DFT results

[HSE] Li6AsF3 (P-3): computed band gap = 1.62 eV
[GW (G0W0 from PBE)] rock salt lead selenide, uniaxially strained by -1% along [001]: computed band gap = 0.57 eV; vs experimental value: unstrained PbSe (Fm-3m): band gap = 0.27 eV (approximate)
[GW (G0W0 from PBE)] Cd2MgS3 (P3m1): computed band gap = 2.66 eV
[DFT-LDA] rock salt strontium telluride, (110) plane strained biaxially by +2.4%: computed band gap = 1.77 eV; vs experimental value: unstrained SrTe (Fm-3m): smallest direct gap = 3.6 eV (optical spectroscopy)
[PBE+D3] zinc-blende GaP (F-43m) (remark: doubtful): computed band gap = 1.62 eV; vs experimental value: band gap = 2.3 eV (zincblende, 300 K)
[DD-r²SCANH with spin-orbit coupling] Ba3Hf2GeO9 (P-3m1): computed band gap = 6.55 eV
[r²SCANh] HfTaO4 (C2/m): computed band gap = 1.14 eV
[HSEsol] KLiCdS2 (I-4m2): computed band gap = 2.91 eV
[HSE] Rb2KYF6 (Fm-3m): computed band gap = 8.13 eV
[GW (G0W0 from PBE)] B2AsSb (R3m), external pressure of 8 GPa: computed band gap = 1.03 eV
[r²SCAN+rVV10] TlLaCd2Se4 (P-3m1): computed band gap = 1.12 eV
[r²SCAN+rVV10] LiGaS2 (P3121): computed band gap = 3.35 eV; vs experimental value: LiGaS2 (Pna21): optical gap = 4.02 eV (at 80 K, from a Tauc plot of absorption, on a single crystal)
[vdW-DF3-opt2] NaLiO (P213): computed band gap = 2.67 eV
[DD-r²SCANH with spin-orbit coupling] Au3ScCl6 (R-3): computed band gap = 3.17 eV
[HSE06@PBE] Sn3SiGe5C9 (P31m): computed band gap = 1.98 eV
[HSE] Sn2OClF (Cmme): computed band gap = 2.58 eV
[LAK] ThCr2Si2-type LaCo2Si2: computed band gap = 0.00 eV
[vdW-DF3-opt2] beta-magnesium chloride: computed band gap = 5.30 eV; vs experimental value: MgCl2 (R-3m): band gap = 9.2 eV
[HSE] NaRhO2 (Fd-3m): computed band gap = 3.29 eV; vs experimental value: NaRhO2 (R-3m): band gap = 1.8 eV (298 K, UV-vis diffuse reflectance)
[GW (G0W0 from PBE)] sinoite (disilicon dinitride oxide), external pressure of 6 GPa: computed band gap = 7.55 eV
[r²SCAN0] calcite-type AlBO3 (R-3c): computed band gap = 9.41 eV
[GW (G0W0 from PBEsol)] antifluorite Li2Se (Fm-3m), at 2 GPa: computed band gap = 4.31 eV
[RPBE] cuprous oxide (Cu2O) (Pn-3m), (001) plane strained biaxially by +1%: computed band gap = 0.54 eV; vs experimental value: unstrained Cu2O (cuprite, Pn-3m): band gap = 2.1 eV
[HSEsol] KNa2Hg3Sb3 (P-62m): computed band gap = 0.00 eV